First-principles data

[evGW0@r²SCAN] γ-indium monoselenide (#160), at 1.5 GPa: computed minimum vertical band gap = 1.364 eV [observed: InSe (rhombohedral, R3m) at ambient pressure: smallest direct gap 1.35 eV]
[r²SCAN+rVV10] HgZn2Se3 (Cc): occupation n_5d per Hg atom = 10, centre of gravity of the occupied Hg 5d states with respect to the top of the valence band = -6.50 eV, occupation n_3d per Zn atom = 10, centre of gravity of the occupied Zn 3d states with respect to the top of the valence band = -6.55 eV, occupation n_4p per Se atom = 5.1, centre of gravity of the occupied Se 4p states with respect to the top of the valence band = -2.57 eV
[r2SCAN meta-GGA] TiTa3Nb2 (Cmmm): bulk resistivity times mean free path along the axis where the product is largest = 9.66 ×10⁻¹⁶ Ω m²
[r2SCAN meta-GGA] tetragonal Zn4Al (#87): optical absorption per unit volume of a small spherical particle in water between 400 and 700 nm = 7.4 μm²/μm³, optical absorption per unit volume of a small spherical particle in water between 700 and 1350 nm = 0.28 μm²/μm³
[r2SCAN meta-GGA] monoclinic lanthanum diphosphide (LaP2) (#9) (remark: signs depend on the cell's orientation): nonlinear optical coefficient d11 = -122 pm/V, nonlinear optical coefficient d32 = -62.0 pm/V, nonlinear optical coefficient d33 = 39.8 pm/V, nonlinear optical coefficient d12 = -28.7 pm/V, nonlinear optical coefficient d31 = -15.6 pm/V, nonlinear optical coefficient d13 = -11.0 pm/V
[r²SCAN+rVV10 with HSE06 band edges] orthorhombic ordered W0.5Mo0.5Se2 (#35), antisite Mo on the W sublattice (MoW), at the allowed chemical potentials that minimize its formation energy: defect formation energy of the 0 charge state for EF at the valence band edge = -0.03 eV, defect formation energy of the -2 charge state for EF at the valence band edge = 3.75 eV
[r²SCAN+rVV10 with HSE06 band edges] orthorhombic Rb2Mg5As4 (#63), native Mg interstitial (Mg(i)), at the allowed chemical potentials that minimize its formation energy: formation energy ΔEf with the Fermi level at the center of the bandgap = 1.61 eV
[HSE06 hybrid DFT] monoclinic gallium(II) telluride, at the r2SCAN+rVV10 geometry: computed band-gap energy = 1.68 eV [observed: band gap 1.69 eV]
[HSE06 hybrid DFT] triclinic CoAlW2O8 (#2): electronic dielectric constant = 5.30, refractive index n = 2.30, n_max − n_min = 0.139, sub-gap reflectivity R = 0.156, electronic polarisability = 17.7 Å³ per formula unit
[r²SCAN+U+rVV10] BiTi2O5 (P-1) (remark: the magnetic order is undecided): largest atomic magnetic moment = 0.15 μB, μ_0M_s = 0.00 T, absolute value of the spin polarization at EF = 0.00 %, FM stabilisation energy against the most favourable competing order = -1 meV per magnetic atom
[HSE06 hybrid DFT] tetragonal lithium tetraiodoaluminate (LiAlI4) (#82), -0.5% biaxial strain parallel to (100) (remark: without LO-TO splitting): highest optical phonon frequency at Γ = 341 cm⁻¹
[r2SCAN meta-GGA] La2Pt4Ga3P (P-4m2): La-site Vzz = -3.87 ×10²¹ V/m², EFG asymmetry (La) = 0.39, absolute value of the nuclear quadrupole coupling constant of lanthanum = 19.3 MHz, highest-frequency La NQR line = 4.06 MHz, P-site Vzz = -2.52 ×10²¹ V/m², EFG asymmetry (P) = 0.00